DFT results

Ti3PtN [R-3c] by DFT-r2SCAN => imaginary part of the interband dielectric function at 0.5 eV 46, imaginary part of the interband dielectric function at 0.75 eV 45, imaginary part of the interband dielectric function at 1 eV 39, imaginary part of the interband dielectric function at 1.25 eV 34, imaginary part of the interband dielectric function at 1.5 eV 25, imaginary part of the interband dielectric function at 2 eV 18
InAcO3 [Pnma] by DFT-r2SCAN => Ac 5f electron count per atom (filled states) 0.4, DOS-weighted average of E − E_VBM over occupied Ac 5f states -1.87 eV, O 2p electron count per atom (filled states) 4.9, DOS-weighted average of E − E_VBM over occupied O 2p states -1.50 eV
HfCu4S4 [I-42m], electron transport by r2SCAN+SOC => maximum power factor per unit relaxation time (PF/τ) at 300 K 8.4 ×10¹⁰ W/(m K² s), maximum power factor per unit relaxation time (PF/τ) at 600 K 21 ×10¹⁰ W/(m K² s), maximum power factor per unit relaxation time (PF/τ) at 900 K 38 ×10¹⁰ W/(m K² s)
C9H6N6 [P-1] by r2SCAN+rVV10 => nearest-neighbour C–H distance 1.08 Å, nearest-neighbour C–N distance 1.30 Å
Ti2PtBa4O10 [Cmce], Vac_O, 8f site, fractional coordinates 0, 0.23, 0.35 by r2SCAN with HSE06 band edges (remark: further charges may be stable) => E_ZPL (hole capture, initial charge +1) 2.30 eV, reorganisation energy λ for hole capture by a centre of charge +1 1.41 eV, average vibrational quantum for hole capture by a center of charge +1 49 meV, lower limit of the Huang-Rhys parameter for hole capture at q = +1 29.1, classical barrier for nonradiative hole capture in charge state +1 0.14 eV, free-to-bound emission peak (radiative hole capture, initial q = +1) 0.89 eV
IrTa2S6 [C2/m] by r2SCAN+rVV10 => unscreened free-carrier plasma energy ħω_p 2.44 eV, minimum Drude plasma frequency over polarization directions 0.32 eV, energy of the lowest plasmon mode 22.43 eV, fraction of incident sunlight absorbed by an opaque specimen 65 %, visible light transmittance of a 10 nm film 47 %, hyperbolic window width 0.75 eV
Sr2ScO3 [Immm] by r2SCANh => magnetization M 0.00 μ_B/atom
Zn2Pt8Sb [C2/m] by DFT-r2SCAN => Sb 5p electron count per atom (filled states) 3.2, occupied Sb 5p band center relative to the Fermi level -5.49 eV
YNaO2 [P6_3/mmc] by DFT-r2SCAN (remark: without LO-TO splitting) => highest-frequency Γ mode without LO–TO splitting 534 cm⁻¹
L12 YPd3 [Pm-3m] by r2SCAN+rVV10 => binding energy per atom relative to free atoms 5.30 eV/atom
NbCuO3 [Pnma] by DFT-r2SCAN => non-SOC r2SCAN band gap 0.52 eV; vs measured: NbCuO3 (C2/m): band gap 1.89 eV (powder, diffuse reflectance)
Li4AgNBr2 [R-3m], fixed NaLi4NBr2 cell by MACE-MPA-0 (machine-learned potential) => lowest optical-branch frequency at the BZ center (negative for an imaginary mode) 36.28 cm⁻¹